With r2SCAN meta-GGA, we obtain for SmZn3As4 in R3m a density of 5.83 g cm⁻³, an energy relative to the most stable decomposition products of 82 meV/atom and an electronic density of states at the Fermi level N(E_F) of 0.26 per eV per atom.

With r2SCAN meta-GGA, we obtain for Bi2HgO6 in P-31m a magnetization M of 0.0 μB per atom.

Calculations on beta-CoAl ([110] axis strained uniaxially by +1.5%) with DFT (PBEsol) yield a lowest ω_opt(Γ) (< 0 if imaginary) of 323.2 cm⁻¹, an electron-phonon coupling strength λ of 0.066 and an electron mean free path at room temperature of 61.53 nm.

With r2SCAN meta-GGA, we obtain for MnAlSi in P4/nmm a mean atomic volume of 12 A^3/atom.

With PET-OMAD-S (machine-learned potential), we obtain for MgAl2GeN4 in I-4 a formation energy per atom of -1.1 eV atom⁻¹.

Experiment gives FeF3 (R-3c) a saturation magnetisation of 0.004 T (300 K, weak ferromagnetic moment). Experiment gives FeF3 (pyrochlore, Fd-3m) an ordered moment of 3.32 μB (for Fe, neutron diffraction). Calculations on FeF3 in P6_3/mmc with r²SCAN+U yield a maximum on-site magnetic moment of 4.06 μ_B, a J_s of 0.00 T and an energy change from FM to the most stable non-FM ordering of -182 meV per magnetic atom.

Calculations on Ca3NSb in Pm-3m with PET-OMAD-S (machine-learned potential) (remark: without LO-TO splitting) yield an ω_max(Γ) of 325 cm⁻¹.

Calculations on NaLiS in P6_3/mmc with r2SCAN meta-GGA yield a mean atomic volume of 18 A^3/atom.

Calculations on NaTaN2 in R-3m with DFT (PBE) (remark: doubtful) yield a hole effective mass (harmonic mean over directions) of 0.354 mₑ.

With HSE06 hybrid DFT, we obtain for RbZn2(BO3)Br2 in R32 a magnetization M of 0.0 μB per atom.

With r2SCAN meta-GGA, we obtain for Na2Ag5F8 in C2/m a maximum on-site magnetic moment of 0.44 μ_B, a J_s of 0.00 T and an energy change from FM to the most stable non-FM ordering of -12.1 meV per magnetic atom.

Calculations on TiVGe in P4/nmm with r2SCAN meta-GGA yield a mean atomic volume of 15 A^3/atom.

With PET-OMAD-S (machine-learned potential), we obtain for Be5Pd in F-43m a Hill shear modulus of 120.3 GPa, an E_Hill of 283.1 GPa, a C11 of 311.8 GPa, a C12 of 62.67 GPa, a C44 of 117.6 GPa and a Poisson's ratio (Hill) of 0.176.

With r²SCAN+rVV10, we obtain for hollandite TiO2 a magnetization M of 0.0 μB per atom.

Calculations on Si7B6O23 in Ima2 (compare: mixture) with DFT (PBEsol) yield a volume calculated with the PBEsol functional of 24.45 A^3/atom and a PBEsol formation enthalpy ΔH_f at 0 K of -2.647 eV atom⁻¹.

Calculations on a neutral Rb vacancy in RbLaO2 in R-3m (28-atom cell) with PBE+D4 yield a total magnetic moment per cell of 1 μ_B and a largest single-site spin moment (m_max) of 0.105 μ_B.

With r²SCAN+rVV10, we obtain for InGe4SeBr2 in P-3m1 a formation energy per atom of -0.4 eV atom⁻¹.

With r2SCAN meta-GGA, we obtain for AlWO4 in C2/m an ε_s of 22.

Calculations on KH in P6_3/mmc with the Bethe-Salpeter equation (on r²SCAN's bands) yield a BSE binding energy of the lowest singlet exciton of 1.217 eV, a splitting between the lowest singlet and the lowest bright exciton of 0.000 meV, a total oscillator strength f_tot of the first bright exciton of 8.26 per nm³, a lowest bright exciton oscillator strength for optimally polarised light of 12.4 per nm³ and an exciton singlet–triplet splitting of 405.1 meV.

Calculations on Cs2Ta3I5Cl4 in C2/m with rev-vdW-DF2 yield a calculated band-gap energy of 1.4 eV.

Calculations on PbOs2O6 in P-1 with r2SCAN meta-GGA yield a formation energy per atom of -1.2 eV atom⁻¹.

With r²SCAN+rVV10, we obtain for Cs4HgTe2I2 in I4/mmm a density of 4.85 g cm⁻³, an energy relative to the most stable decomposition products of 65 meV/atom and a cohesion energy of 2.57 eV atom⁻¹.

With DFT (PBE), we obtain for GdPd2Ge2 in I4/mmm a mean atomic volume of 19 A^3/atom.

Calculations on MgCrN2 in P6_3/mmc with r2SCAN meta-GGA yield a B_0 of 212 GPa.

Experiment gives KTaO3 (Pm-3m) a = 3.989 Å (cubic perovskite) and a density of 7.012 g/cm³ (cubic perovskite). Calculations on cubic KTaO3 with DFT (PBEsol) yield a unit-cell parameter a of 3.990 angstrom, a density of 7.006 g cm⁻³, an average nearest-neighbor distance of 2.160 angstrom, a shortest center-to-vertex distance in the O coordination polyhedron of 1.995 angstrom and a first-shell O bond distance (max.) of 1.995 angstrom.

Calculations on LiMgH2(BH4) in P-1 with r2SCAN meta-GGA yield a density of 0.96 g cm⁻³ and a cohesion energy of 2.88 eV atom⁻¹.

Calculations on GaSe doped to 10^18.3 atoms/cm³ with cadmium and to 10^20.7 atoms/cm³ with oxygen (grown at 900 °C, anion share 1) with r²SCAN yield a log₁₀(p/cm⁻³) of 17.71, an acceptor depth of 0.124 eV, a log₁₀(solubility/cm⁻³) of 18.04 and a chemical-potential supersaturation of 0.350 eV.

With DFT (PBEsol), we obtain for RuIrAgMo in P3m1 (constrained to the RuIrAgCu lattice) a ρλ figure of merit for basal-plane transport of 5.942 10⁻¹⁶ Ω m² and a ρλ figure of merit for c-axis transport of 13.33 10⁻¹⁶ Ω m².

With r2SCAN meta-GGA, we obtain for Mn2NiSi6 in Pmmm a formation energy per atom of -0.2 eV atom⁻¹.

Calculations on MoNbAlC in P-6m2 with DFT (PBEsol) (remark: without LO-TO splitting) yield an ω_max(Γ) of 657 cm⁻¹.

With GW (G₀W₀@PBE), we obtain for AlBAs2 in P-4m2 (under 6 GPa) a calculated direct band gap of 1.221 eV.

Calculations on Sb3O5F3 in P1 with r²SCAN+D4 yield a calculated direct band gap of 3.02 eV.